DFT-r2SCAN predicts that Cu3 Si1 [I4/mmm] has an isochoric heat capacity (50 K) of 21.6 J/(mol K), an isochoric heat capacity (100 K) of 57.6 J/(mol K), an isochoric heat capacity (200 K) of 85.2 J/(mol K), an isochoric heat capacity (298 K) of 92.8 J/(mol K), an isochoric heat capacity (600 K) of 98.0 J/(mol K) and an isochoric heat capacity (1000 K) of 99.2 J/(mol K).
DFT-r2SCAN gives hexagonal close-packed Pd an energy above hull of 33 meV/atom, a cohesive energy of 4.07 eV/atom, a states at Fermi level of 1.37 per eV per atom, an unenhanced Sommerfeld coefficient of 3.22 mJ/(mol K²) and a density of 11.75 g/cm³. Measurements on Pd (Fm-3m) find a cohesive energy of 376.6 kJ/mol (enthalpy of atomisation), a Sommerfeld coefficient of 9.4 mJ/(mol K²) and a density of 11.9 g/cm³.
DFT-r2SCAN gives Hf5 Rh6 Sc1 [Cmmm] an energy above hull of 53 meV/atom, a cohesive energy of 6.62 eV/atom, a states at Fermi level of 0.84 per eV per atom, an unenhanced Sommerfeld coefficient of 23.8 mJ/(mol K²), a density of 12.55 g/cm³ and a formation energy with spin-orbit coupling of -0.920 eV/atom.
PET-OMAD-S (machine-learned potential) gives C2 Ni1 Sc1 [Amm2] a lowest optical phonon at the zone centre (negative if imaginary) of 219.1 cm⁻¹, a mean linear thermal expansion coefficient at 300 K of 12.18 10⁻⁶/K, a mean Grüneisen parameter at 300 K of 1.897, a heat capacity at constant pressure at 300 K of 74.48 J/(mol K) and an entropy at 298.15 K of 71.16 J/(mol K).
DFT-r2SCAN gives cubic SrVO3 [Pm-3m] an energy above hull of 0.0 meV/atom, a cohesive energy of 6.04 eV/atom, a states at Fermi level of 0.27 per eV per atom, an unenhanced Sommerfeld coefficient of 3.20 mJ/(mol K²) and a density of 5.47 g/cm³. As measured, it has a Sommerfeld coefficient of 8.2 mJ/(mol K²) (from about 0.5 to 20 K, by heat-pulse calorimetry, on a polycrystal).
DFT-r2SCAN predicts that CaAgAuGa2 [Imm2] has an energy above hull of 63 meV/atom, a cohesive energy of 3.26 eV/atom, a states at Fermi level of 0.47 per eV per atom, an unenhanced Sommerfeld coefficient of 5.55 mJ/(mol K²), a density of 7.84 g/cm³ and a formation energy with spin-orbit coupling of -0.458 eV/atom.
PBEsol+DMFT gives Ge2 Si4 Ta1 Ti2 [C2] an electronic heat capacity coefficient γ of 6.921 mJ/(mol K²).
PBEsol+DMFT predicts that Mo2CAs [Pmm2] has an electronic heat capacity coefficient γ of 5.164 mJ/(mol K²).
DFT-r2SCAN gives Ag16 Ca6 P1 [Im-3m] an energy above hull of 0.0 meV/atom, a cohesive energy of 3.02 eV/atom, a states at Fermi level of 0.39 per eV per atom, an unenhanced Sommerfeld coefficient of 21.2 mJ/(mol K²) and a density of 6.73 g/cm³.
a learned potential, harmonic, at constant volume, without any electrons' part, on a structure that the potential relaxed and DFT didn't predicts that As24 Cd11 Fe1 [C222] has a harmonic heat capacity at 298 K by a learned potential of 853 J/(mol K).
DFT-r2SCAN gives Fe2 Mn7 Zr3 [R-3m] an energy above hull of 115 meV/atom, a cohesive energy of 4.11 eV/atom, a states at Fermi level of 0.80 per eV per atom, an unenhanced Sommerfeld coefficient of 22.8 mJ/(mol K²) and a density of 6.96 g/cm³.
DFT-r2SCAN predicts that La8 Mg2 Y1 [C2/m] has an energy above hull of 51 meV/atom, a cohesive energy of 3.55 eV/atom, a states at Fermi level of 1.13 per eV per atom, an unenhanced Sommerfeld coefficient of 29.3 mJ/(mol K²) and a density of 5.27 g/cm³.
DFT-r2SCAN gives P3 Rh3 Sr1 [C2/m] an energy above hull of 72 meV/atom, a cohesive energy of 4.98 eV/atom, a states at Fermi level of 0.37 per eV per atom, an unenhanced Sommerfeld coefficient of 6.09 mJ/(mol K²) and a density of 6.30 g/cm³.
PBEsol+DMFT gives Mo1 Si8 Ta1 W2 [Cmmm] (remark: doubtful: differences from other cells or methods may come from unequal k-meshes, smearings or other settings) an electronic heat capacity coefficient γ of 6.79 mJ/(mol K²).
PBEsol+DMFT predicts that the (010) surface of ZrCoGe [Pnma] (7.8 Å film) has an electronic heat capacity coefficient γ of 7.680 mJ/(mol K²).
r2SCAN+U+rVV10 gives Ag5MnCl8 [I-4] an energy above hull of 39 meV/atom, a states at Fermi level of 0.53 per eV per atom, an unenhanced Sommerfeld coefficient of 17.4 mJ/(mol K²) and a density of 4.76 g/cm³.